With LDA, we obtain for B3 AgBr a volume per atom of 28.0 Å3/atom. Experiment gives AgBr (Fm-3m) a volume of 24.04 Å³/atom (diffraction).